DFT results

compound & symmetry & system & method & remark & result & experimental value \\
\hline
SrY4Al5 & P4/mmm & - & r²SCAN & - & average net Bader charge per Sr atom 1.20 e; average net Bader charge per Y atom 1.36 e; average net Bader charge per Al atom -1.32 e & - \\
ZrSnTe & P4/nmm & - & r²SCAN & - & shear modulus G 58.1 GPa; modulus of elasticity 143 GPa; Poisson's coefficient ν 0.23; density ρ 7.61 g cm⁻³; hydrostatic bulk modulus 88.3 GPa; elastic anisotropy (universal index) 0.20 & density = 7.826 g/cm³ (tetragonal, calculated from X-ray cell) \\
KScSe2 & - & (11-20) film, about 14 Å thick (on the ordered crystal's own axes), with Rb for the outermost K & r²SCAN & - & electron affinity 2.46 eV & - \\
C12H10Cl2N2O2 & P-1 & - & r2SCAN+rVV10 & - & C 2p orbital occupancy per atom 2.7; occupied C 2p band centre relative to the VBM -5.07 eV; H 1s orbital occupancy per atom 0.7; occupied H 1s band centre relative to the VBM -5.37 eV; O 2p orbital occupancy per atom 4.4; occupied O 2p band centre relative to the VBM -4.23 eV & - \\
pyrochlore neodymium stannate & - & - & r2SCANh & 4f levels left out & calculated minimum direct band gap 4.45 eV & band gap = 3.5 eV (pyrochlore) \\
CaAg4In & F-43m & - & r²SCAN & - & shortest Ag–Ag bond length 2.78 Å; distance between the nearest silver and indium atoms 3.27 Å; distance between the nearest calcium and silver atoms 3.27 Å & - \\
La2SiO4(CN2) & P-1 & - & r²SCAN & - & bulk elastic modulus 93 GPa & - \\
TiMn5Al4 & P4/mmm & - & r2SCAN with spin–orbit coupling & - & net spin magnetization 1.17 T & - \\
half-Heusler YNiSb(110)/hexagonal MoTe2(0001) heterostructure & - & - & r2SCAN+rVV10 with HSE06 band edges & - & valence band offset (YNiSb relative to MoTe2) 0.770 eV; conduction band offset (YNiSb relative to MoTe2) -0.0380 eV & - \\
Sc3ZnAl3Ge2 & P-62m & - & r²SCAN & - & worst-axis ρ_0λ 22.0 ×10⁻¹⁶ Ω m² & - \\
Bi3Mn on top of a-ZrO2 & - & - & r2SCAN with HSE06 band edges & a learned potential made the glass; doubtful & hole barrier height 3.586 eV & - \\
Rh4GaGe3 & R3 & - & r²SCAN & - & bulk elastic modulus 145 GPa & - \\
orthorhombic cesium perchlorate & - & - & r²SCAN & - & formation enthalpy -0.75 eV per atom & formation enthalpy = -443.1 kJ/mol (298.15 K, evaluated thermochemical table) \\
Ba(O2)2 & C2/c & - & r²SCAN & - & Ba 5p orbital occupancy per atom 6.0; barium 5p band centre (filled states only, Fermi level at zero) -11.96 eV; O 2p orbital occupancy per atom 4.2; oxygen 2p band centre (filled states only, Fermi level at zero) -4.68 eV & - \\
CaEuTe2 & R-3m & - & r2SCAN+rVV10 & - & ω_p 0.49 eV; square root of the mean-square Fermi velocity 2.02 ×10⁵ m/s; ρ·λ 597 ×10⁻¹⁶ Ω m²; lowest Drude plasma frequency 0.47 eV; maximum plasma frequency 0.50 eV; best-axis ρλ 566 ×10⁻¹⁶ Ω m² & - \\
NbV2C2 & R-3m & - & r²SCAN & - & worst-axis ρ_0λ 10.7 ×10⁻¹⁶ Ω m² & - \\
SrSeO4 & P21/c & Ba on Sr's site, in equilibrium with the phases into which the crystal would decompose & r2SCAN with HSE06 band edges & further charges may be stable & defect formation energy ΔH_D,q (q = 0, E_F = E_V) 0.35 eV & - \\
rhombohedral bismuth(III) telluride & R-3m & - & r2SCAN+rVV10 & - & largest phonon frequency in the Brillouin zone 146 1/cm; average phonon frequency ⟨ω⟩ 83 1/cm; Debye characteristic temperature from the first moment of the phonon spectrum 158 K; largest phonon band gap 0 1/cm; phonon zero-point energy E_ZP 15.4 meV per atom; specific heat capacity at constant volume c_V (T = 298 K) 0.153 J g⁻¹ K⁻¹ & Debye temperature = 162 K (calorimetric, low-temperature specific heat) \\
Ga2TeS & R3m & uniaxially strained by -1% along [1-100] & PBEsol+D3 & - & volume 25.2 Å3/atom & - \\
Ba3Fe2ZrO9 & P-3m1 & - & r2SCAN+U & - & V_zz at the Fe nucleus 0.29 ×10²¹ V/m²; EFG asymmetry (Fe) 0.00; V_zz at the Zr nucleus -0.92 ×10²¹ V/m²; EFG asymmetry (Zr) 0.00; Zr quadrupolar coupling constant C_Q (absolute value) 3.93 MHz; highest Zr NQR frequency 1.18 MHz & - \\
PbSbO2I & P2_1/m & - & GGA-PBEsol & - & formation enthalpy -1.19 eV per atom & - \\
SrSb & P6_3/mmc & - & TM & - & volume 36.4 Å3/atom & - \\
La3YAl2 & Pmc2_1 & - & r²SCAN & - & small-sphere absorption in water over the 400–700 nm range 15 μm²/μm³; small-sphere absorption in water over the 700–1350 nm range 4.2 μm²/μm³ & - \\
face-centered cubic Al(110)/antiferroelectric PbZrO3(100) contact, lattice match 4 & - & - & r2SCAN+rVV10 with HSE06 band edges & this method failed a lab check: a barrier's change between two metals on one substrate & electron barrier height 1.37 eV; hole barrier height 2.17 eV & - \\
Sr2ScGeS5 & Cmc2_1 & - & r²SCAN & - & average net Bader charge per Sr atom 1.56 e; average net Bader charge per Sc atom 1.87 e; average net Bader charge per Ge atom 1.10 e; average net Bader charge per S atom -1.22 e & - \\
(001) NiRu2Ga3 surface & Cmmm & top layer half a layer of Ga, then NiRu2 & r²SCAN & - & surface relaxation Δz of the outer Ga atoms (relative to the slab center, outward positive) -0.23 Å & - \\
LuTi2Ga4 & I4/mmm & uniaxial [001] strain of +3.6%, laterally clamped & r²SCAN & - & calculated VBM–CBM gap 0.00 eV & - \\
Bi2ZnO4 & C2/m & - & r2SCAN+rVV10 & - & average on-site harmonic force constant for bismuth 224 N/m; average on-site harmonic force constant for zinc 134 N/m; average on-site harmonic force constant for oxygen 143 N/m & - \\
Hf2ZrS3Se3 & P31m & sheet, 3 layers & r2SCAN+D3(BJ) & - & cleavage energy E_cl 0.36 J m-2 & - \\
fluornatrocoulsellite (Na3CaMg3AlF14) & - & - & HSE & - & ion-clamped dielectric constant 1.88; optical refractive index 1.37; birefringence magnitude 0.005; reflectance in the transparent region below the gap 0.024; electronic polarizability α_e 14.0 Å³ per formula unit & - \\
ScPd6Sn2 & C2/m & - & r²SCAN & - & elastic constant C44 57.2 GPa; elastic constant C55 39.0 GPa; elastic constant C66 57.3 GPa; elastic constant C15 18.2 GPa; elastic constant C25 1.1 GPa; elastic constant C35 -22.6 GPa & - \\
crystalline Os on top of a-Al2O3 & - & - & r²SCAN & a learned potential made the glass; this method failed its lab check & effective workfunction Φ_eff 5.064 eV & - \\